Calculated properties

Crystal; Space group; Case; Theory; Result; lab value
Sr2MnTaO6; Fm-3m; -; r²SCAN; "ρ_calc 6.720 g/cc; mean nearest-neighbour distance 2.145 Å; a-axis lattice constant 7.944 Å; average nearest-neighbor distance at the 6-coordinate Mn site 1.995 Å"; -
SrSnGeO5; C2/c; (100) surface, ending in O over O and SrSnGeO, from the bulk band edges; HSE; valence band maximum below the vacuum level 7.82 eV; -
Nb4CoAs; P4/mcc; -; r²SCAN; "magnitude of the Co quadrupole coupling constant 51.0 MHz; Co NQR frequency ν_NQR (highest line) 10.9 MHz; zz component of the As electric-field-gradient tensor in its principal axis system 17.4 ×10²¹ V/m²; quadrupole asymmetry parameter for arsenic 0.00; magnitude of the As quadrupole coupling constant 131 MHz; As NQR frequency ν_NQR (highest line) 65.3 MHz"; -
Ce3MnBi5; P63/mcm; -; r2SCAN+rVV10; atomic volume 28.7 Å3/atom; volume 28.70 Å³/atom (193 K, diffraction)
Be2BrCl3; Cm, #8; -; r2SCAN+rVV10 shifted to the HSE06 gap; "static index of refraction (electronic only) 1.70; clamped-ion dielectric permittivity ε(∞) 2.88; index of refraction n for 589 nm light 1.72; optical birefringence (λ → ∞) 0.060; Δn at 589 nm 0.063; Abbe number (νd) 53"; -
K3NaSn3Se8; P4/nbm, #125; -; vdW-DF3-opt2; "a-axis lattice constant 8.074 Å; cell length c 13.742 Å"; -
TlNpGeO5; C2/c, #15; -; r²SCAN; "formation energy relative to the convex hull 62 meV per atom; cohesion energy 5.31 eV/atom; ρ_calc 7.59 g/cc; formation energy with SOC -2.244 eV/atom"; -
Bi2InTe4; R-3m, #166; -; r2SCAN+rVV10; "modulus of elasticity in shear 13.7 GPa; modulus of elasticity 36.1 GPa; Poisson's ratio σ 0.32; ρ_calc 7.43 g/cc; bulk modulus 32.0 GPa; AU 1.7"; -